DFT (r2SCAN) run on Hf3Cu4Si6 (space group I4/mmm) finished: V/N = 14.6 Å^3/atom
DFT (PBEsol) run on AgCu2GaS4 (space group Pmn21) finished: V/N = 18.8 Å^3/atom
r²SCAN+rVV10 run on PbWTe3 (space group P-1) finished: V/N = 29.5 Å^3/atom
r²SCAN+rVV10 run on zirconium disilicide (space group P6222) finished: V/N = 16.5 Å^3/atom; vs experiment: ZrSi2 (Cmcm): volume 16.71 Å³/atom (diffraction)
DFT (r2SCAN) run on Hf6CN5 (space group C2/m) finished: V/N = 11.8 Å^3/atom
DFT (r2SCAN) run on hexagonal close-packed iridium finished: V/N = 14.3 Å^3/atom; vs experiment: Ir (Fm-3m): volume 14.15 Å³/atom (diffraction)
DFT (r2SCAN) run on Zr4AgAu3 (space group P4mm) finished: V/N = 19.9 Å^3/atom
DFT (PBEsol) run on K4Na2SbBi (space group P-6m2) finished: V/N = 37.5 Å^3/atom
HISS run on ordered Sr0.5Ca0.5GeO3 (space group P4/mmm), 1/1 superlattice finished: V/N = 10.5 Å^3/atom
r²SCAN+D3(BJ) run on ordered TiTa0.5Nb0.5Ru2 (space group P4/mmm) finished: V/N = 14.9 Å^3/atom
r²SCAN+rVV10 run on RbKSiTeS2 (space group C2/m) finished: V/N = 32.3 Å^3/atom
BEEF-vdW run on Rh4AuMg3 (space group P4/mmm) finished: V/N = 15.7 Å^3/atom
DFT (r2SCAN) run on SrCuAuP (space group P4/nmm) finished: V/N = 20.6 Å^3/atom
DFT (LDA) run on L12 FePd3 (space group Pm-3m) finished: V/N = 13.6 Å^3/atom
DFT (r2SCAN) run on YBe2B4O8(BO3) (space group Pna21) finished: V/N = 9.7 Å^3/atom; vs experiment: volume 9.71 Å³/atom (293 K, diffraction)
DFT (r2SCAN) run on Tc3P (space group I-42m) finished: V/N = 13.6 Å^3/atom
DFT (PBEsol) run on AlB2-type ThAl2 finished: V/N = 22.8 Å^3/atom; vs experiment: volume 23.13 Å³/atom (diffraction)
SevenNet-0 (machine-learned potential) run on Ag2FeSnS4 (space group Fmm2), -1% biaxial strain in the (001) plane finished: V/N = 22.9 Å^3/atom; vs experiment: unstrained Ag2FeSnS4 (I-42m): volume 22.57 Å³/atom (diffraction)
DFT (PBEsol) run on cesium dibromoiodate(I) (space group P63/mmc) finished: V/N = 59.1 Å^3/atom
hybrid DFT (HSE06) run on LaYRu2Si2 (space group P4mm) finished: V/N = 20.3 Å^3/atom
WC run on hafnon (hafnium(IV) silicate) finished: V/N = 10.7 Å^3/atom; vs experiment: volume 10.73 Å³/atom (diffraction)
r²SCAN+rVV10 run on Bi3SeCl7 (space group P3m1) finished: V/N = 30.7 Å^3/atom
DFT (PBEsol) run on Heusler MnCo2Si (space group Fm-3m), -1.2% biaxial strain in the (001) plane finished: V/N = 10.6 Å^3/atom; vs experiment: unstrained MnCo2Si (Fm-3m): volume 11.09 Å³/atom (diffraction)
r²SCAN-L run on HfPd4Al3 (space group R-3m) finished: V/N = 15.4 Å^3/atom
DFT (r2SCAN) run on Sr4PBiSe (space group I4mm) finished: V/N = 37.5 Å^3/atom
DFT (r2SCAN) run on TiS (space group P-6m2) finished: V/N = 14.9 Å^3/atom; vs experiment: TiS (R-3m): volume 14.86 Å³/atom (diffraction)
DFT (r2SCAN) run on Zn3MnS4 (space group P-43m) finished: V/N = 20.1 Å^3/atom
r²SCAN+U+rVV10 run on AgMnI4 (space group I-4) finished: V/N = 36.5 Å^3/atom
DFT (r2SCAN) run on Mg3RhPd2 (space group P4/mmm) finished: V/N = 15.3 Å^3/atom
SevenNet-l3i5 (machine-learned potential) run on europium (space group P63/mmc) finished: V/N = 43.4 Å^3/atom; vs experiment: Eu (Im-3m): volume 48.86 Å³/atom (diffraction)
DFT (r2SCAN) run on KCd2InTe2Se2 (space group Fmm2) finished: V/N = 34.0 Å^3/atom
r²SCAN+rVV10 run on C11H7Co2N3O7 (space group P-1) finished: V/N = 9.8 Å^3/atom